We ran r2SCAN+U on MoNi2O6 [P4_2/mnm, tetragonal] and found that its theoretical band gap is 0.76 eV. When SmK3F6 [P2_1/c, monoclinic] is calculated with HSE06 (remark: 4f levels left out), the theoretical band gap is 8.62 eV. When elemental selenium (Se) [P3_121, trigonal] is calculated with PBEsol, the theoretical band gap is 0.36 eV. Measurements on it find a band gap of 1.8 eV (0 K). When HfTi2SnS8 [P3m1] is calculated with LDA, the theoretical band gap is 0.31 eV. We ran HSE06 on C18H15BrNO3P [P-1, triclinic] and found that its theoretical band gap is 4.75 eV. We ran HSE06 on Ni5TiGe [P4/mmm, tetragonal] and found that its theoretical band gap is 0.00 eV. When trigonal dilithium hexafluorozirconate is calculated with PBEsol, the theoretical band gap is 6.86 eV. When the (100) surface of Ga4AlP4As [I-4m2] (5.8 Å film) is calculated with HSE06, the theoretical band gap is 0.93 eV. When Mo3Si4C7 [R3m, rhombohedral] is calculated with PBEsol, the theoretical band gap is 0.00 eV. When C25H30Cl2FeN6O8 [P1, triclinic] is calculated with r2SCAN+rVV10, the theoretical band gap is 2.39 eV. When In3CuPd2 [P4/mmm, tetragonal] is calculated with PBEsol, the theoretical band gap is 0.00 eV. We ran MS2 on RhVSb [F-43m, cubic] and found that its theoretical band gap is 0.00 eV. We ran r2SCAN on VPdO4 [I4_1md, tetragonal] and found that its theoretical band gap is 0.00 eV. We ran HSE06 on cristobalite-type boron orthophosphate [I-4, tetragonal] (at 8 GPa) and found that its theoretical band gap is 9.93 eV. When Sn2Au3Sb2 [P-1, triclinic] is calculated with PBEsol, the theoretical band gap is 0.00 eV. When RuGa2O6 [Pbcn, orthorhombic] is calculated with r2SCAN, the theoretical band gap is 0.00 eV. When Na8VP4 [Fd-3m] is calculated with HSE06, the theoretical band gap is 0.00 eV. When SnSr3S [Pm-3m, cubic] is calculated with HSE12s, the theoretical band gap is 0.33 eV. We ran HSE06 on MnHgNaCl5 [C2/c, monoclinic] and found that its theoretical band gap is 3.22 eV. When ordered ZnS0.8Se0.2 [R3m, rhombohedral] is calculated with HISS, the theoretical band gap is 3.22 eV. When 4H-stannic sulfide [P6_3mc, hexagonal] (under biaxial strain of -1% in the (0001) plane) is calculated with LDA, the theoretical band gap is 1.13 eV. Experiment gives unstrained SnS2 (4-layer polytype, P63mc) a band gap of 2.22 eV (optical absorption). When LaSc2Ga3 [P4/mmm] is calculated with HSE06, the theoretical band gap is 0.00 eV. When ordered Sn0.25Si0.75O2 [P3_221, trigonal] is calculated with HSE06, the theoretical band gap is 5.60 eV. When the (11-20) surface plane of MoW4Ta [P-3m1, trigonal] (thickness t = 11.2 Å) is calculated with HSE06, the theoretical band gap is 0.00 eV. When GeSb6Te10 [R-3m, rhombohedral] is calculated with HSE06, the theoretical band gap is 0.50 eV. We ran HSE06 on a disordered solid solution of CaZr0.75V0.25O3 [Pnma, orthorhombic] and found that its theoretical band gap is 2.78 eV. We ran LDA on Ba2SnO4 [P21/m] (at 4 GPa) and found that its theoretical band gap is 2.84 eV. We ran HSE06 on MgCu2SiS4 [Pmn21] (-2.4% biaxial strain in the (010) plane) and found that its theoretical band gap is 3.24 eV. In experiments on unstrained MgCu2SiS4 (Pmn21), the band gap is 3.2 eV (powder, UV/Vis/NIR diffuse reflectance). We ran HSE06 on a disordered solid solution of Zn0.114Hg0.886Se [F-43m, cubic] and found that its theoretical band gap is 0.06 eV. When niobium dioxide fluoride (NbO2F) [Amm2, orthorhombic] is calculated with HSE06, the theoretical band gap is 3.17 eV. As measured, NbO2F (alloy, Pm-3m) has a band gap of 3.29 eV (UV-vis diffuse reflectance). We ran HSE06 on the (11-20) surface plane of InCuAgAu2 [R3m, rhombohedral] (thickness t = 7.4 Å) and found that its theoretical band gap is 0.00 eV. We ran r2SCAN on Sc5TiRu6 [Cmmm] and found that its theoretical band gap is 0.00 eV.